DFT results

r2SCANh run on Ca4Ge3O10 (Cmce) finished: theoretical E_g^dir = 5.47 eV, calculated density = 4.511 g/cm3, formation energy ΔE_cp relative to the most competing phases = 154 meV atom⁻¹
DFT-HSE06 run on C8H5BrN4 (P2_1/c) finished: theoretical E_g^dir = 3.97 eV, theoretical band gap including spin-orbit coupling = 3.97 eV
DFT-HSE06 run on ZnP4 (P4_12_12) finished: theoretical E_g^dir = 1.59 eV, theoretical band gap including spin-orbit coupling = 1.55 eV
DFT-HSE06 run on Rb2S2 (Immm) finished: theoretical E_g^dir = 2.96 eV, theoretical band gap including spin-orbit coupling = 2.75 eV
DFT-HSE06 run on C12H20Cl2CuN4O12 (P-1) finished: theoretical E_g^dir = 4.19 eV
DFT-HSE06 run on MnO(SO4) (P-1) finished: theoretical E_g^dir = 0.89 eV
r2SCAN+U run on V3O4F2 (Pc) finished: theoretical E_g^dir = 0.51 eV
DFT-HSE06 run on MnPtHfO6 (P4_2nm) finished: theoretical E_g^dir = 2.42 eV, theoretical band gap including spin-orbit coupling = 2.15 eV
DFT-HSE06 run on Tl4NpSe4 (C2/m) finished: theoretical E_g^dir = 1.69 eV
DFT-HSE06 run on Ba3NiO5 (I4/mcm) finished: theoretical E_g^dir = 0.29 eV
DFT-r2SCAN run on Cs2Hg6S7 (P4_2nm) finished: theoretical E_g^dir = 0.93 eV; vs measured: band gap = 1.63 eV (single crystal, direct, undoped)
DFT-HSE06 run on CaSeO3 (P21/m) finished: theoretical E_g^dir = 4.81 eV, theoretical band gap including spin-orbit coupling = 4.81 eV
DFT-HSE06 run on CeCmBr6 (Amm2) finished: theoretical E_g^dir = 4.03 eV
DFT-HSE06 run on KFe(SeO4)2 (R-3) finished: theoretical E_g^dir = 3.97 eV
DFT-HSE06 run on GaNbO4 (I4_1md) finished: theoretical E_g^dir = 3.52 eV, calculated density = 5.80 g/cm3, formation energy ΔE_cp relative to the most competing phases = 71 meV atom⁻¹
DFT-HSE06 run on Fr2RbAsI6 (Fm-3m) finished: theoretical E_g^dir = 3.07 eV, theoretical band gap including spin-orbit coupling = 2.82 eV, theoretical min. direct gap (incl. SOC) = 2.82 eV
r2SCAN+rVV10 run on NaPr4N2I7 (Pna2_1) (remark: 4f levels left out) finished: theoretical E_g^dir = 2.99 eV, theoretical band gap including spin-orbit coupling = 2.82 eV, theoretical min. direct gap (incl. SOC) = 2.83 eV
GW (G0W0 from HSE06) run on ZnMoN2 (P6_3mc) finished: theoretical E_g^dir = 2.06 eV, quasiparticle renormalization factor Z at the VBM = 0.78, Z_CBM = 0.80
DFT-HSE06 run on Ca2Y2HfSi3O13 (P-1) finished: theoretical E_g^dir = 6.94 eV
DFT-HSE06 run on C11H10O2 (P2_1) finished: theoretical E_g^dir = 3.57 eV, theoretical band gap including spin-orbit coupling = 3.34 eV
DFT-r2SCAN run on K3VO3Se (R3c) finished: theoretical E_g^dir = 3.35 eV
DFT-HSE06 run on Cd2ZnSe3 (Cc) finished: theoretical E_g^dir = 1.69 eV, theoretical band gap including spin-orbit coupling = 1.55 eV, calculated density = 5.43 g/cm3, formation energy ΔE_cp relative to the most competing phases = 7 meV atom⁻¹; vs measured: Cd2ZnSe3 (alloy, P63mc): band gap = 1.99 eV (295 K, photoluminescence)
DFT-HSE06 run on Yb2S3 (Pnma) finished: theoretical E_g^dir = 1.21 eV
DFT-HSE06 run on RbTl2CuCl5 (I4/mcm) finished: theoretical E_g^dir = 0.05 eV
DFT-HSE06 run on NaAgSiF6 (P312) finished: theoretical E_g^dir = 5.17 eV, theoretical band gap including spin-orbit coupling = 4.99 eV, theoretical min. direct gap (incl. SOC) = 5.05 eV
DFT-HSE06 run on BaCd2(PO4)2 (R-3) finished: theoretical E_g^dir = 4.47 eV, theoretical band gap including spin-orbit coupling = 4.45 eV
DFT-HSE06 run on NaTcO(PO4) (C2/c) finished: theoretical E_g^dir = 2.62 eV
DFT-HSE06 run on Sb2SeS2 (Pnma) finished: theoretical E_g^dir = 0.84 eV; vs measured: Sb2SeS2 (alloy, Pnma): band gap = 1.42 eV (film, optical transmission)
DFT-HSE06 run on Cs2PdBi2 (Cmcm) finished: theoretical E_g^dir = 1.28 eV, theoretical band gap including spin-orbit coupling = 0.80 eV
DFT-HSE06 run on PtC2N2H8Cl2 (P-1) finished: theoretical E_g^dir = 3.31 eV, theoretical band gap including spin-orbit coupling = 3.22 eV, theoretical min. direct gap (incl. SOC) = 3.23 eV
DFT-HSE06 run on K3Na3MnCl8 (R-3m) finished: theoretical E_g^dir = 5.28 eV
DFT-HSE06 run on Cu2Ga2Se7Cl8 (C2/c) finished: theoretical E_g^dir = 2.74 eV, theoretical band gap including spin-orbit coupling = 2.65 eV